| compound | space group | system | theory | estimated energy of Ce³⁺'s lowest 4f-5d absorption [eV] |
|---|---|---|---|---|
| Y<sub>14</sub>H<sub>3</sub>O<sub>14</sub>F<sub>11</sub> | R3 | site: Y1 | PBEsol ΔSCF, scaled to measurement | 2.86 |
| cubic YOF | F-43m | - | r2SCAN+U ΔSCF, scaled to measurement | 3.47 |
| NaCaLuF<sub>6</sub> | P3 | - | r2SCAN+U ΔSCF, scaled to measurement | 5.07 |